Q: What does PBEsol give for W₂Mo [I4/mmm, tetragonal] (on the lattice of NbW2)?
A: The lowest zone-center optical phonon frequency (negative if imaginary) is 136.8 cm-1, the basal-plane resistivity due to electron-phonon scattering at 300 K is 6.483 μΩ·cm, the phonon-induced electrical resistivity in the c direction at 300 K is 6.671 μΩ·cm, the e-ph coupling constant is 0.348 and the electron MFP at 300 K is 13.56 nm.

Task: estimate the PBEsol result for a (001) surface slab of W₂Ta (about 14 Å thick ({110} on the underlying cubic axes), with Re for the outermost W).
Answer: calculated band gap 0.00 eV

Task: estimate the PBE result for Cu₇Gd₂ [Cmcm, orthorhombic].
Answer: shear elastic modulus 31.4 GPa and elastic modulus (E) 85 GPa

Q: What does r2SCAN+rVV10 give for PbSr₂ [Fm3̄m, cubic]?
A: The volume per atom is 42.9 A^3/atom.
In experiments on PbSr2 (Pnma), the volume is 38.47 Å³/atom (diffraction).

Task: estimate the r2SCAN+rVV10 with independent particles and HSE06's gap result for Au3Sc2InO6 [P63/mcm].
Answer: independent-particle electronic dielectric constant 5.90, polarization anisotropy of the absorption onset 0.16 eV, theoretical maximum solar cell efficiency for a film 500 nm thick 2.7 % and optical absorption coefficient α at 589 nm 0.00 per μm

Task: estimate the r2SCAN result for Tc₂MoLi [Fm3̄m, cubic].
Answer: E_f 0.23 eV per atom

Task: estimate the r2SCAN+rVV10 result for Li2NbAgB4 [P-6m2].
Answer: E_f -0.46 eV per atom

Task: estimate the GFN1-xTB (tight binding) result for zinc-blende SiGe [F4̄3m, cubic] (-1% biaxial strain in the (001) plane) (remark: doubtful: the gap is so narrow that the bands may be inverted).
Answer: effective mass of electrons 0.30 mₑ

Q: What does PET-OMAD-S (machine-learned potential) give for hcp Hf [P63/mmc] (at 4.5 GPa)?
A: The bulk modulus B is 111 GPa.
Experiment gives Hf (P63/mmc) at ambient pressure a bulk modulus of 109 GPa (300 K).

Q: What does PBEsol give for orthorhombic CrB?
A: The unit-cell parameter a is 2.894 Å, the b lattice parameter is 7.774 Å and the lattice constant c is 2.895 Å.
Experiment gives it a = 2.978, b = 7.87, c = 2.935 Å (on the paper's own axes).

Q: What does PBE give for face-centered cubic Th (110)?
A: The γ_surf is 1.26 J m⁻².

Q: What does r2SCAN give for InTlS₂ [I4̄2d, tetragonal]?
A: The electron density-of-states effective mass is 4.63 mₑ, the lightest principal electron mass is 0.93 mₑ, the heaviest principal electron mass is 0.98 mₑ, the vertical energy gap from the conduction band edge to the next band up is 0.57 eV, the DOS effective mass md* for holes is 1.35 mₑ and the smallest principal effective mass of holes is 0.85 mₑ.

Q: What does r2SCAN+rVV10 give for CsBaAsP6 [P21/m]?
A: The calculated density is 3.16 g/cm3, the decomposition energy (negative if stable) is 46 meV atom⁻¹ and the atomisation energy per atom is 3.58 eV per atom.

Q: What does r2SCAN give for Na₃Al₃P₄O₁₆ [C2/c, monoclinic]?
A: The calculated direct band gap is 6.08 eV.

Q: What does Boltzmann equation in r2SCAN give for CuIn2S3Cl [R-3m]?
A: The Tr(κL)/3 at 300 K from DFT (r2SCAN) and the Boltzmann transport equation is 3.12 W/m·K.

Q: What does HSE06 give for TiCaN₂ [P4/nmm, tetragonal]?
A: The calculated direct band gap is 1.91 eV.

Task: estimate the HSEsol result for Sr₂PI [Fd3̄m, cubic].
Answer: calculated direct band gap 2.00 eV, calculated Eg^SOC 1.98 eV, calculated density 4.15 g/cm3 and decomposition energy (negative if stable) 11 meV atom⁻¹

Task: estimate the PBEsol result for SiPt [Pmma, orthorhombic].
Answer: lowest zone-center optical phonon frequency (negative if imaginary) -124.4 cm-1

Task: estimate the r2SCAN result for NbGdC₂ [P6₃/mmc, hexagonal].
Answer: calculated band gap 0.00 eV

Q: What does PBEsol with the coupling to phonons give for LiGa3 [Pm-3m]?
A: The γ is 4.91 mJ/(mol K²).

Q: What does r2SCAN+SOC give for SnMgSiO₅ [Amm2, orthorhombic] (+2.4% uniaxial strain along [001], other dimensions held)?
A: The strain energy is 6.321 meV atom⁻¹ and the stress along the uniaxial loading direction (positive for tension) is 7.465 GPa.

Q: What does r2SCAN+U give for AlMn₂LiO₆ [R3, rhombohedral]?
A: The calculated density is 4.46 g/cm3 and the decomposition energy (negative if stable) is 12 meV atom⁻¹.

Q: What does HSE06 give for Al₂ZnTe₄ [Pc, monoclinic]?
A: The calculated band gap is 2.45 eV.

Q: What does r2SCAN+rVV10 give for HfZn₂S₄ [P3̄m1, trigonal]?
A: The E_f is -1.21 eV per atom.

Task: estimate the PBEsol result for B₃N₂As [I4̄m2, tetragonal].
Answer: bulk modulus B 255 GPa

Q: What does MEAM (force field) give for Ir (+1.8% shear strain between [001] and [110])?
A: The strain energy is 3.857 meV atom⁻¹ and the τ_shear is 4.851 GPa.

Q: What does r2SCAN give for Cr3Si-type CoV₃ (on the lattice of V3Ir)?
A: The lowest zone-center optical phonon frequency (negative if imaginary) is 151.8 cm-1.

Task: estimate the r2SCAN ΔSCF with a full core hole result for the H₃CO-Si(NH)(O)-S-Si-H dimer configuration at ε = −1%.
Answer: core-level shift (CLS) of O 1s 0.57 eV and Si 2p XPS shift of the left-hand atom 2.66 eV

Q: What does r2SCAN+rVV10 give for GaLuC [Cmcm, orthorhombic]?
A: The magnetization M is 0.00 Bohr magnetons per atom.

Q: What does rSCAN give for beta-cristobalite SiO₂ [I4̄2d, tetragonal] (+1% biaxial strain in the (001) plane)?
A: The volume per atom is 15.1 A^3/atom.
Measurements on unstrained SiO2 (P3221) find a volume of 13.03 Å³/atom (diffraction).

Task: estimate the mBJ result for NaCsF₂ [P4/mmm, tetragonal].
Answer: calculated band gap 8.41 eV

Q: What does PET-OMAD-S (machine-learned potential) give for LaIn3 [Pm-3m]?
A: The volume per atom is 26.0 A^3/atom.